DFT results

- cubic BaBiIr (P2$_1$3): r2SCAN calculated E$_g$ 0.00 eV
- K2HfSe3 (C2/m): DD-r2SCANH with spin-orbit coupling calculated E$_g$ 3.25 eV
- rhombohedral RbS$_2$Sc (R-3m): HSE06 calculated E$_g$ 2.80 eV
- B1 SSr: LDA calculated E$_g$ 2.14 eV [experiment: band gap = 4.1 eV (298 K)]
- rhombohedral SeTeW (R3m): LDA (VWN) calculated E$_g$ 0.70 eV
- monoclinic F$_2$MnNa$_3$O$_4$ (C2): HSE06 calculated E$_g$ 3.29 eV
- tetragonal Al$_2$InN$_4$Sc (P4mm): HSEsol calculated E$_g$ 1.69 eV
- trigonal SeTeZn$_2$ (P3m1): HSE06 calculated E$_g$ 1.28 eV [experiment: ZnSe0.5Te0.5 (alloy, F-43m): band gap = 2.3 eV]
- OsMoBr6 (Pmm2): r2SCAN+U+rVV10 calculated E$_g$ 0.34 eV
- hexagonal HgRh$_2$U$_3$Zn$_3$ (P-62m): r2SCAN calculated E$_g$ 0.00 eV
- tetragonal Cl$_5$CsPb$_2$: HSE06 calculated E$_g$ 4.79 eV [experiment: optical gap = 4.46 eV (powder, diffuse reflectance onset)]
- BaPbTi2O6 (P4/mmm): PBEsol calculated E$_g$ 1.86 eV
- Si(OH)F3 (P-1): HSE06 calculated E$_g$ 9.22 eV
- trigonal Cl$_3$CrK$_4$Se$_2$ (P3m1): r2SCAN+rVV10 calculated E$_g$ 1.13 eV
- tetragonal MgO$_2$Zn (P4/mmm), (110) plane strained biaxially by +2.4%, remaining dimensions unchanged: HSE06 calculated E$_g$ 3.15 eV [experiment: MgO2Zn (alloy, P63mc): band gap = 4.5 eV (film)]
- tetragonal As$_2$Li$_2$Si (P-4m2): HSE06 calculated E$_g$ 0.51 eV
- tetragonal MnSiY (P4/nmm): r2SCAN+rVV10 calculated E$_g$ 0.00 eV
- Lu2WO6 (P2/c): HSE06 calculated E$_g$ 4.81 eV
- monoclinic Au$_2$CdHfO$_4$ (P2/m): HSE06+D3 calculated E$_g$ 2.41 eV
- ThIF3 (Pnma, #62): r2SCAN+rVV10 calculated E$_g$ 2.92 eV
- hexagonal AlGaN$_2$Ti$_4$ (P-6m2): r2SCAN calculated E$_g$ 0.00 eV
- tetragonal MgRb$_2$Te$_4$ (I-42d): HSE06 calculated E$_g$ 1.42 eV
- monoclinic Fe$_3$MgO$_{10}$P$_2$ (C2): r2SCAN+U calculated E$_g$ 0.46 eV
- trigonal AlInP$_2$ (P3m1): HSE06@PBE calculated E$_g$ 2.15 eV [experiment: Al0.5In0.5P (alloy, F-43m): smallest direct gap = 2.61 eV (film, 6e+17 carriers per cm³, p-type cladding layer in laser structure, photoreflectance)]